Simulation summary

1. antiperovskite La3AlN: PET-OMAD-S (machine-learned potential) B0 65 GPa
2. alpha-ThSi2-type CaSi2: DFT (PBE) mean atomic volume 20.8 A^3/atom [measured: CaSi2 (P-3m1): volume = 22.25 Å³/atom (diffraction)]